Ga2SiN3 [P-3m1] / r²SCAN / volume 11.6 Å³/atom
Sc4SiTe3 [P63/mmc] / r²SCAN / volume 24.4 Å³/atom
ordered TiSe1.25S0.75 [Pm] / r²SCAN+rVV10 / volume 21.4 Å³/atom
Ac2CdRuO6 [P21/c] / r²SCAN / volume 14.2 Å³/atom
Ti4O5 [I4/m], +1% [001] uniaxial strain / HSE / volume 9.9 Å³/atom
La2Rh6BC [Fm-3m] / HSE / volume 15.1 Å³/atom
CdZn5O6 [P3m1] / GGA-PBEsol / volume 12.4 Å³/atom
HfZrGe2O8 [Cm] / GGA-PBEsol / volume 12.8 Å³/atom
CsNaHfBr6 [P-31c] / r²SCAN+rVV10 / volume 39.1 Å³/atom
scheelite-type NH4ReO4 [I41/a] / r²SCAN+rVV10 / volume 10.8 Å³/atom; vs experiment: volume = 11.18 Å³/atom (140 K, diffraction)
BaPbTi2O6 [Amm2], at 5 GPa / PET-MAD-S 1.6 (machine-learned potential) / volume 12.3 Å³/atom
PrZn2PN4 [I-42m] / r²SCAN / volume 11.8 Å³/atom
SrIn4Ge2 [Cmmm] / r²SCAN / volume 26.2 Å³/atom
NiAs-type IrSn [P63/mmc] / GGA-PBEsol / volume 19.2 Å³/atom; vs experiment: volume = 19.05 Å³/atom (diffraction)
CaRhN [P42/mmc] / r²SCAN / volume 16.1 Å³/atom
Ge2ZrF8 [C2/m], +1% uniaxial strain along [010] / r²SCAN+rVV10 / volume 14.9 Å³/atom